rigid-ion Morse (force field) run on Al4SiO8 (C2/m) (remark: without LO-TO splitting) finished: highest optical phonon frequency at Γ = 971 1/cm
rVV10 run on C₄H₆O (No. 15) (remark: without LO-TO splitting) finished: highest optical phonon frequency at Γ = 3051 1/cm
r²SCAN run on paraelectric hexagonal YGaO₃ (remark: has imaginary modes; without LO-TO splitting) finished: highest optical phonon frequency at Γ = 733 1/cm
PBEsol run on monoclinic Ba₂BiTaO₆ (remark: without LO-TO splitting) finished: highest optical phonon frequency at Γ = 759 1/cm
EAM (force field) run on ZrAg5 (Cmmm), on the lattice of ZrPd5 (remark: without LO-TO splitting) finished: highest optical phonon frequency at Γ = 238 1/cm
PBEsol run on Ca₂Ir₂Al₇Cd (No. 10) (remark: without LO-TO splitting) finished: highest optical phonon frequency at Γ = 470 1/cm
PBEsol run on L12 CrPt₃ (No. 221) (remark: without LO-TO splitting) finished: highest optical phonon frequency at Γ = 208 1/cm
r²SCAN run on Sr₂CaNi₃Si₆ (No. 12) (remark: without LO-TO splitting) finished: highest optical phonon frequency at Γ = 364 1/cm
r2SCAN+U run on MnGaO₃ (No. 63) (remark: without LO-TO splitting) finished: highest optical phonon frequency at Γ = 674 1/cm
PBEsol run on tetragonal potassium niobate, uniaxial [001] strain of +2% (remark: without LO-TO splitting) finished: highest optical phonon frequency at Γ = 621 1/cm [measured: unstrained KNbO3 (orthorhombic perovskite, Amm2): highest zone-centre phonon = 602 cm⁻¹ (ceramic, 300 K, Raman scattering)]
HSE06 run on BaAg3Si (R3m) (remark: without LO-TO splitting) finished: highest optical phonon frequency at Γ = 277 1/cm
r2SCAN+rVV10 run on CsLa2CuTeS3 (Cmcm) (remark: without LO-TO splitting) finished: highest optical phonon frequency at Γ = 327 1/cm
r²SCAN run on CoNi₂Ga (No. 123), (001)-plane biaxial strain: -2% (remark: without LO-TO splitting) finished: highest optical phonon frequency at Γ = 294 1/cm
PET-OMAD-S (machine-learned potential) run on Sc4PTeSeS (P2/m) (remark: without LO-TO splitting) finished: highest optical phonon frequency at Γ = 355 1/cm
r²SCAN run on Ba₆Y₂PtRu₃O₁₈ (No. 156) (remark: without LO-TO splitting) finished: highest optical phonon frequency at Γ = 799 1/cm
rVV10 run on W3MoSe8 (P-6m2) (remark: without LO-TO splitting) finished: highest optical phonon frequency at Γ = 330 1/cm
r²SCAN run on FrGe₂F₅ (No. 139) (remark: without LO-TO splitting) finished: highest optical phonon frequency at Γ = 253 1/cm
rigid-ion Morse (force field) run on ScZnAlO4 (R3m) (remark: without LO-TO splitting) finished: highest optical phonon frequency at Γ = 795 1/cm
PET-OMat-S (machine-learned potential) run on Zn7S2Se2Te3 (R3m) (remark: without LO-TO splitting) finished: highest optical phonon frequency at Γ = 299 1/cm
rVV10 run on As₄Te₃ (No. 166), P = 1.5 GPa (remark: without LO-TO splitting) finished: highest optical phonon frequency at Γ = 216 1/cm
PBEsol run on Zn₅SeTe₄ (No. 119) (remark: without LO-TO splitting) finished: highest optical phonon frequency at Γ = 210 1/cm
PET-OMat-S (machine-learned potential) run on SrAu₃Ga₂ (No. 191) (remark: without LO-TO splitting) finished: highest optical phonon frequency at Γ = 180 1/cm
r²SCAN run on MgBi₂HfO₆ (No. 146), shear strain of +1.5% between the [112̄0] and [0001] directions (remark: without LO-TO splitting) finished: highest optical phonon frequency at Γ = 696 1/cm
HSE06 run on Ru₃IrNi₂ (No. 156) (remark: without LO-TO splitting) finished: highest optical phonon frequency at Γ = 276 1/cm
r2SCAN, harmonic run on honeycomb sodium iridate (remark: without LO-TO splitting) finished: highest optical phonon frequency at Γ = 570 1/cm
r²SCAN run on magnesium boron nitride (No. 176) (remark: without LO-TO splitting) finished: highest optical phonon frequency at Γ = 1002 1/cm
MACE-MPA-0 (machine-learned potential) run on IrNi5CuPd (Immm) (remark: without LO-TO splitting) finished: highest optical phonon frequency at Γ = 271 1/cm
r2SCAN+rVV10 run on SrCuTaS4 (P21/m) (remark: has imaginary modes; without LO-TO splitting) finished: highest optical phonon frequency at Γ = 451 1/cm
r²SCAN run on bismuth selenite (No. 14) (remark: without LO-TO splitting) finished: highest optical phonon frequency at Γ = 821 1/cm
r2SCAN+D3(BJ) run on FeV₂S₆ (No. 12) (remark: without LO-TO splitting) finished: highest optical phonon frequency at Γ = 482 1/cm
PBEsol run on Co₂PdNi₂ (No. 139) (remark: without LO-TO splitting) finished: highest optical phonon frequency at Γ = 280 1/cm
LDA run on magnesium telluride (No. 166), (0001)-plane biaxial strain: +0.5% (remark: without LO-TO splitting) finished: highest optical phonon frequency at Γ = 265 1/cm